Computed values

Q: What does r2SCAN give for Mn6Ga2C (space group P4/mmm)?
A: The V_zz at the Ga nucleus is 0.59 ×10²¹ V/m², the Ga-site field-gradient asymmetry parameter is 0.00, the modulus of the gallium nuclear quadrupole coupling e²Qq/h is 2.42 MHz, the maximum gallium nuclear quadrupole resonance (NQR) frequency is 1.21 MHz, the V_zz at the C nucleus is 0.20 ×10²¹ V/m² and the C-site field-gradient asymmetry parameter is 0.00.

Q: What does DD-RSH-CAM give for a Li atom occupying a Mg lattice site (Li(Mg)) in Mg6SnO8 (space group Fm-3m) (remark: further charges may be stable; The perfect crystal gains by a distortion that a defect or a carrier set off in another calculation, so it is probably unstable at 0 K, and these numbers are for the undistorted form)?
A: The E(0/−) - E_VBM is 1.96 eV and the E_CBM - E(0/−) is 5.55 eV.

Task: estimate the r²SCAN with spin–orbit coupling result for electrons in CsVO3 (space group Pbcm) (remark: The electrons are so heavy that they may hop rather than move in bands, which the calculation assumes).
Answer: thermopower at 300 K for a doping level of 1e+18 cm⁻³ -770 uV/K, thermopower at 300 K for a doping level of 1e+19 cm⁻³ -571 uV/K, thermopower at 300 K for a doping level of 1e+20 cm⁻³ -374 uV/K and thermopower at 300 K for a doping level of 1e+21 cm⁻³ -181 uV/K

Q: What does r²SCAN shifted to the HSE06 gap give for Na5H7S4O18 (space group P-1)?
A: The lowest photon energy with direct absorption coefficient α_dir ≥ 1 μm⁻¹ is 8.62 eV, the calculated blueshift of the absorption onset from the bandgap is 1.23 eV, the lowest photon energy with direct absorption coefficient α_dir ≥ 10 μm⁻¹ is 9.51 eV, the direct contribution to the absorption coefficient at 589 nm is 0.00 per μm and the ideal solar cell efficiency for a 0.5 μm thick absorber with direct absorption only is 0.0 %.

Task: estimate the MACE-MPA-0 (machine-learned potential) result for Cr3MnAl2 (space group P4mm).
Answer: lowest optical phonon frequency at Γ (imaginary shown as negative) 129.5 cm^-1

Q: What does r²SCAN+rVV10 give for CrSI (space group Pmmn)?
A: The Cr 3d orbital occupancy per atom is 4.7, the occupied Cr 3d band centre relative to the VBM is -2.34 eV, the S 3p orbital occupancy per atom is 4.7, the occupied S 3p band centre relative to the VBM is -3.36 eV, the I 5p orbital occupancy per atom is 5.3 and the occupied I 5p band centre relative to the VBM is -2.22 eV.

Q: What does r2SCAN give for CuO (space group C2/m)?
A: The minimum copper–oxygen bond distance d_min is 1.91 angstrom.

Task: estimate the r²SCAN+U result for MnInMoF6 (space group P-31c).
Answer: average Mn Bader charge 1.65 e, average In Bader charge 0.99 e, average Mo Bader charge 2.15 e and average F Bader charge -0.80 e

Q: What does r²SCAN shifted to the HSE06 gap give for Li7N2Cl (space group R-3m)?
A: The calculated blueshift of the absorption onset from the bandgap is 0.23 eV, the lowest photon energy with direct absorption coefficient α_dir ≥ 10 μm⁻¹ is 3.26 eV, the direct contribution to the absorption coefficient at 589 nm is 0.00 per μm and the ideal solar cell efficiency for a 0.5 μm thick absorber with direct absorption only is 7.6 %.

Task: estimate the r2SCAN result for CaTa2N4 (space group Cmcm).
Answer: calculated electronic band gap 0.64 eV

Q: What does PBE0 give for Cu2ZnSnS4 (space group I-4)?
A: The formation energy per atom is -0.60 eV atom⁻¹.
As measured, it has a formation enthalpy of -468 kJ/mol, or -0.606 eV per atom (at 298 K, by reaction calorimetry from simple sulphides).

Task: estimate the r2SCAN result for La5C2Br9 (space group P-1).
Answer: net spin moment 0.00 μB/atom

Q: What does r2SCAN give for La2Mn3ZnGe4 (space group P-4m2)?
A: The cell volume per atom is 19.7 A^3/atom.

Task: estimate the HSE06 with spin–orbit coupling result for electrons in Na2BeB2O5 (space group C2/c).
Answer: thermopower at 900 K for a doping level of 1e+18 cm⁻³ -563 uV/K, thermopower at 900 K for a doping level of 1e+19 cm⁻³ -366 uV/K and thermopower at 900 K for a doping level of 1e+20 cm⁻³ -179 uV/K

Q: What does PBEsol give for a (100) film of CaZn2Al2 (about 8 Å thick, with Ga for the outermost Al) (remark: doubtful)?
A: The electronic density of states near the Fermi level (within about 0.2 eV) is 0.436 states/eV per atom.

Task: estimate the r²SCAN+rVV10 result for tetragonal NbAs(001)/body-centered cubic Ta(110).
Answer: minimum interfacial distance 2.57 angstrom

Q: What does r2SCAN give for YMg4Cu (space group Pmma)?
A: The ratio of absorption cross-section to particle volume for a small sphere suspended in water at wavelengths of 400 to 700 nm is 18 μm²/μm³ and the ratio of absorption cross-section to particle volume for a small sphere suspended in water at wavelengths of 700 to 1350 nm is 3.4 μm²/μm³.

Q: What does r2SCAN give for LaPd5Sb2 (space group Immm)?
A: The Sb 5s orbital occupancy per atom is 1.5, the normalized first moment of the occupied Sb 5s projected density of states about E_F is -10.18 eV, the Sb 5p orbital occupancy per atom is 3.4 and the normalized first moment of the occupied Sb 5p projected density of states about E_F is -3.88 eV.

Q: What does r2SCAN give for 24R-SiC (space group R3m)?
A: The cohesive energy is 6.44 eV atom⁻¹ and the D_calc is 3.22 g cm⁻³.
In experiments on SiC (6H, P63mc), the density is 3.21 g/cm³ (calculated from cell, X-ray). In experiments on SiC (phase not stated), the cohesive energy is 1227 kJ/mol (0 K).

Task: estimate the r²SCAN+rVV10 result for TiMo3S5Se3 (space group P3m1).
Answer: lowest optical phonon frequency at Γ (imaginary shown as negative) 20.97 cm^-1

Q: What does HSE06 give for CsTlF2 (space group C2/m)?
A: The calculated electronic band gap is 4.73 eV.

Task: estimate the HSE12s+SOC result for Nb2SnSe6 (space group C2/m).
Answer: electronic density of states near the Fermi level (within about 0.2 eV) 0.401 states/eV per atom

Q: What does PET-OMAD-S (machine-learned potential) give for PdZnAgCu (space group P4mm)?
A: The formation energy per atom is -0.12 eV atom⁻¹.

Q: What does MS-B86bl give for Ta10CuPd (space group P-1)?
A: The electronic density of states near the Fermi level (within about 0.4 eV) is 0.813 states/eV per atom.